DFT results

CaSn2Br6 (space group C2/m, no. 12) / r²SCAN+rVV10 / energy above hull: 7 meV/atom / cohesive energy: 3.32 eV/atom / density: 4.52 g/cm³ / formation energy with spin-orbit coupling: -1.304 eV/atom
alpha-Cu2As2O7 / r2SCAN / energy above hull: 1 meV/atom / cohesive energy: 4.15 eV/atom / density: 4.67 g/cm³ [measured: Cu2As2O7 (monoclinic): density 4.67 g/cm³]
Cs5CuP2 (space group P63/mmc, no. 194) / r²SCAN+rVV10 / energy above hull: 0.0 meV/atom / cohesive energy: 2.28 eV/atom / density: 4.28 g/cm³
SrFeP2O7 (space group P21/c, no. 14) / r²SCAN+U / energy above hull: 0.0 meV/atom / density: 3.73 g/cm³
CuFe3(PO4)4 (space group Pm) / r²SCAN+U / energy above hull: 30 meV/atom / density: 3.76 g/cm³
LiNbBr6 (space group R-3, no. 148) / r²SCAN+rVV10 / energy above hull: 35 meV/atom / cohesive energy: 3.32 eV/atom / density: 4.40 g/cm³
Mn2VF6 (space group P42/mnm) / r²SCAN+U / energy above hull: 2 meV/atom / density: 3.91 g/cm³
K2UO4 (space group Pbam) / r2SCAN / energy above hull: 13 meV/atom / cohesive energy: 5.49 eV/atom / density: 5.20 g/cm³ / formation energy with spin-orbit coupling: -2.870 eV/atom [measured: K2UO4 (I4/mmm): formation enthalpy -1921 kJ/mol (298.15 K, National Bureau of Standards evaluation of thermochemical measurements)]
TlVAsI6 (space group P312) / r²SCAN+U+rVV10 / energy above hull: 49 meV/atom / density: 5.22 g/cm³ / formation energy with spin-orbit coupling: -0.433 eV/atom
EuNp(PO4)2 (space group P-1, no. 2) / r2SCAN / energy above hull: 0.0 meV/atom / cohesive energy: 6.10 eV/atom / density: 6.59 g/cm³ / formation energy with spin-orbit coupling: -3.088 eV/atom
CuScW2O8 (space group C2/c, no. 15) / r2SCAN / energy above hull: 1 meV/atom / cohesive energy: 6.31 eV/atom / density: 7.35 g/cm³ / formation energy with spin-orbit coupling: -2.418 eV/atom
Tl2MnScO6 (space group P1, no. 1) / r2SCAN / energy above hull: 105 meV/atom / cohesive energy: 4.67 eV/atom / density: 8.15 g/cm³ / formation energy with spin-orbit coupling: -1.803 eV/atom
NaYBr4 (space group P2/m, no. 10) / r²SCAN+rVV10 / energy above hull: 15 meV/atom / cohesive energy: 3.91 eV/atom / density: 3.80 g/cm³
C9H6S2 (space group P-1) / r²SCAN+rVV10 / energy above hull: 180 meV/atom / cohesive energy: 5.20 eV/atom / density: 1.56 g/cm³
Y3BiO6 (space group Cmc21, no. 36) / r2SCAN / energy above hull: 96 meV/atom / cohesive energy: 6.31 eV/atom / density: 6.57 g/cm³ / formation energy with spin-orbit coupling: -3.097 eV/atom
CsLiGaI3 (space group P21/m, no. 11) / r²SCAN+rVV10 / energy above hull: 96 meV/atom / cohesive energy: 2.75 eV/atom / density: 3.98 g/cm³ / formation energy with spin-orbit coupling: -1.106 eV/atom